DFT results

Within HSE06 hybrid DFT, As2BaPd2 (space group P21/m) is found to have a calculated band gap of 0.0 eV. In experiments on As2BaPd2 (P4/mmm), the band gap is 0 eV (a metal, no gap).
Within r2SCAN meta-GGA, MnN5Sr6 (space group P63/mcm) is found to have a first-neighbor distance r(Mn–N) of 1.78 angstrom and a first-neighbor distance r(Sr–N) of 2.57 angstrom.
AlLu (space group Pbcm) was studied in r2SCAN meta-GGA, where its net magnetization equals 0.0 μB/atom.
Ba10Ge7O3(21-31) (space group P-6m2) was studied in r2SCAN meta-GGA, where its surface formation energy equals 0.6 J/m2.
As2FeU (space group P4/nmm) (+1% uniaxial strain along [100]) was studied in PET-OMat-S (machine-learned potential), where its strain energy per atom equals 0.764 meV per atom and its uniaxial normal stress (compression negative) equals 1.408 GPa.
Within r2SCAN meta-GGA, Ga4La2Pd3Sn (space group P-4m2) is found to have a La-5d N(EF) per eV per La atom of 0.88, a La-4f N(EF) per eV per La atom of 0.085, a Pd-4d N(EF) per eV per Pd atom of 0.22, a Ga-4s N(EF) per eV per Ga atom of 0.044, a Ga-4p N(EF) per eV per Ga atom of 0.48 and a Sn-5s N(EF) per eV per Sn atom of 0.040.
Sc4NiZn3 (space group P4/mmm) was studied in r2SCAN meta-GGA, where its real part of the dielectric constant at a wavelength of 633 nm equals 0.74 and its imaginary part of the dielectric function at 633 nm equals 13.
A neutral Y vacancy defect (Vac_Y) in Gd11O24Y5 (space group C2) (site 2b at 0 0.93 0.5, Y-rich) was studied in r2SCAN meta-GGA, where its ΔEf equals 13.7 eV.
Within r2SCAN meta-GGA, Y2Ru5Ga9 (space group I4/mmm) is found to have an average partial charge on yttrium by Bader partitioning of 1.63 e, an average partial charge on ruthenium by Bader partitioning of -0.76 e and an average partial charge on gallium by Bader partitioning of 0.06 e.
HoNi4P2 (space group P42/mnm) was studied in r2SCAN meta-GGA, where its L* (CIELAB colour) equals 75, its a* value equals 2, its b* value equals 8 and its chroma C* equals 9.
Within r2SCAN meta-GGA, Ge2Ni8Si (space group Immm) is found to have an elastic tensor component C11 of 291 GPa, an elastic tensor component C12 of 177 GPa, an elastic tensor component C13 of 173 GPa, an elastic tensor component C22 of 246 GPa, an elastic tensor component C23 of 161 GPa and an elastic tensor component C33 of 250 GPa.
AgAlNi2O4 (space group I-42m) was studied in SevenNet-l3i5 (machine-learned potential), where its wavenumber of the lowest-lying optical phonon at the Brillouin zone centre (negative if imaginary) equals 48.83 1/cm.
AuGe2LaMg (space group I-4m2) was studied in r2SCAN meta-GGA, where its DOS at EF equals 0.52 per eV per atom.
CsAgFeF6 (space group Pnma) was studied in r2SCAN+U, where its E above hull equals 0.0 meV per atom and its calculated density equals 4.64 g/cc.
Within r2SCAN+rVV10, KZnAs (space group P-6m2) (at 300 K) is found to have a phonon frequency at which cumulative κ_lat reaches 50% of the total of 67 1/cm and a phonon frequency at which cumulative κ_lat reaches 90% of the total of 139 1/cm.
C24H28N4O4 (space group P-1) was studied in r2SCAN+rVV10, where its average partial charge on carbon by Bader partitioning equals 0.10 e, its average partial charge on hydrogen by Bader partitioning equals 0.06 e, its average partial charge on oxygen by Bader partitioning equals -0.64 e and its average partial charge on nitrogen by Bader partitioning equals -0.32 e.